Computed values

Sr2MgPt2Al (space group Ibam) / r²SCAN / elastic constant (C11): 74.9 GPa / elastic constant (C12): 43.7 GPa / elastic constant (C13): 45.7 GPa / elastic constant (C22): 57.9 GPa / elastic constant (C23): 43.8 GPa / elastic constant (C33): 72.5 GPa
CsErZnTe3 (space group Cmcm) / r2SCAN+rVV10 / shear modulus: 15.5 GPa / Young's modulus: 38.1 GPa / Poisson ratio: 0.23 / density: 5.91 g/cm³ / hydrostatic bulk modulus: 22.3 GPa / universal anisotropy index: 1.1 [experiment: density = 5.916 g/cm³ (orthorhombic, 153 K, calculated from X-ray cell)]
Ti4Ru8SnGe3 (space group Pm-3m) / HSE06 / calculated band gap: 0.77 eV
CsCe2Se5 (space group Cmcm) / r2SCAN+rVV10 / field gradient Vzz (Cs): 4.36 ×10²¹ V/m² / field gradient's asymmetry (Cs): 0.44 / quadrupole coupling size (Cs): 0.362 MHz / highest NQR line (Cs): 0.076 MHz
a-In0.7Sn0.25Ge0.05O1.65 / r2SCAN+rVV10 (remark: a learned potential made the glass; this method failed its lab check; its conductivities tend to be low) / Allen-Feldman thermal conductivity (100 K): 0.433 W/(m K) / Allen-Feldman thermal conductivity (150 K): 0.564 W/(m K) / Allen-Feldman thermal conductivity (200 K): 0.654 W/(m K) / Allen-Feldman thermal conductivity (250 K): 0.716 W/(m K) / Allen-Feldman thermal conductivity (400 K): 0.811 W/(m K) / Allen-Feldman thermal conductivity (500 K): 0.839 W/(m K)
L12 HfIr3(100) on top of hexagonal BN(0001) / r2SCAN+rVV10 (remark: this method failed a lab check: work of separation) / work of separation: 0.68 J/m²
Fe2Co5 (space group R-3m) / r²SCAN / site moments (Fe): 2.93 μB
HfVAl6 (space group P4/mmm) / r²SCAN / hydrostatic bulk modulus: 121 GPa
La3RuSn (space group Pm-3m), under 1 GPa / SCAN / volume: 31.1 Å³ per atom
Zr2TaSn2C2 (space group P-3m1) / r²SCAN / energy of formation: -0.66 eV per atom
Y3IrAl3GeSi (space group P-6) / r²SCAN / states at the Fermi level: 0.24 per eV per atom
Y6PAs5 (space group C2/m), neutral arsenic-site vacancy (V(As)) (site 2 of 3), cell size N_atoms = 36 / r2SCAN+D3(BJ)-ATM / density of states within about 0.4 eV of the Fermi level: 0.177 states/eV per atom
PbTcO3 (space group Cmc21) / r²SCAN / energy of formation: -1.47 eV per atom
Ag2Cr3TaS8 (space group P1) / r²SCAN / band centre from the valence band top (filled shells, S 3p): -3.06 eV
Co2Pd5Ni5 (space group C2/m) / optPBE-vdW / net moment: 0.72 μB per atom
P4/mbm Ta3B2(100) on Pnma SrCO3(001) / r2SCAN+rVV10 with HSE06 band edges (remark: this method failed a lab check: a barrier's change between two metals on one substrate) / electron barrier: 1.49 eV / hole barrier: 4.92 eV
BaAu3Al4 (space group P4/mmm) / r²SCAN / permittivity at 633 nm (ε1): -8.5 / permittivity at 633 nm (ε2): 10
LaEu2TaO6 (space group C2/m) / r²SCAN / electron mass (along b): 0.59 m_e / electron mass (at 3° from c): 0.67 m_e / electron mass (at 3° from the normal to the bc plane): 1.2 m_e
Ag3TeSe3Cl (space group R3m) / r2SCAN+rVV10 / field gradient Vzz (Ag): 4.35 ×10²¹ V/m² / field gradient's asymmetry (Ag): 0.72 / field gradient Vzz (Te): -30.4 ×10²¹ V/m² / field gradient's asymmetry (Te): 0.00 / field gradient Vzz (Se): 44.2 ×10²¹ V/m² / field gradient's asymmetry (Se): 0.29
PrAs (space group Fm-3m) / r2SCAN+rVV10 (remark: metallic, and in good metals electrons carry most of the heat) / bulk over shear modulus: 1.50 / longitudinal sound speed: 4.71 km/s / transverse sound speed: 2.80 km/s / mean sound speed: 3.10 km/s / Debye temperature: 304 K / minimum lattice thermal conductivity: 0.62 W/(m K)
RaBi6O4(PO4)4 (space group P-1) / r²SCAN / electrons per atom (filled shells, Bi 6s): 1.8 / band centre from the valence band top (filled shells, Bi 6s): -7.83 eV / electrons per atom (filled shells, Bi 6p): 1.3 / band centre from the valence band top (filled shells, Bi 6p): -3.56 eV / electrons per atom (filled shells, P 3p): 1.0 / band centre from the valence band top (filled shells, P 3p): -4.84 eV
Ca2Zn2Ga (space group C2/c) / r²SCAN / permittivity at 633 nm (ε1): -13 / permittivity at 633 nm (ε2): 16
alpha′-Ag3In (space group Pm-3m), +0.5% uniaxial strain along [111] / r²SCAN (remark: doubtful: the k-mesh, or the interpolation on it, may be too coarse) / lattice constant a: 4.189 Å / density: 9.903 g/cm³ / mean distance to the nearest neighbour: 2.955 Å / shortest distance from Ag to its first shell of neighbours: 2.955 Å / longest distance from Ag to its first shell of neighbours: 2.969 Å / mean transverse strain: -0.222 % [experiment: unstrained Ag3In (Pm-3m): a = 4.144 Å (diffraction)]
Hg2SnSiP4 (space group I-4) / r2SCAN shifted to the HSE06 gap / calculated onset above band gap: 0.13 eV / onset of direct absorption at 10 per μm: 2.18 eV / direct absorption at 589 nm: 8.3 per μm / efficiency of an ideal solar cell 0.5 μm thick by direct absorption: 29.2 %
Ti2Ta2Ir (space group I4/mmm) / r²SCAN / elastic constant (C11): 230 GPa / elastic constant (C12): 202 GPa / elastic constant (C13): 159 GPa / elastic constant (C33): 244 GPa / elastic constant (C44): 99.7 GPa / elastic constant (C66): 76.6 GPa
K2GaIO6 (space group Fm-3m) / HSE06 / calculated band gap: 0.45 eV
Ga2ZnGeO6 (space group R3) / HISS+SOC / volume: 9.5 Å³ per atom
Zr2RhAl3 (space group R-3m), (02-21) surface plane / r²SCAN / work function: 3.98 eV
rock salt-type HfC(001)–Mo(110) interface / r2SCAN+rVV10 / work of separation: 3.44 J/m² / work of adhesion (at most twice the metal's surface energy): 3.44 J/m² / contact angle: 89 degrees / spacing: 1.77 Å
Rh2UO6 (space group P42/mnm), at 600 K / r²SCAN / cubic forces at classical thermal displacements percent of harmonic: 19 / four phonon percent of heat carrying phonons scattering: 7 / tunnelling percent of conductivity: 5
BaCa4Cu2N4 (space group P4/ncc), (001) surface, ending in 4 Ca over 4 N / r²SCAN / outer atoms move out from slab middle (Ca): -0.01 Å
HfTaCo (space group Ima2) / r²SCAN / interband ε2 (0.5 eV): 117 / interband ε2 (0.75 eV): 73 / interband ε2 (1 eV): 51 / interband ε2 (1.25 eV): 42 / interband ε2 (1.5 eV): 35 / interband ε2 (2 eV): 27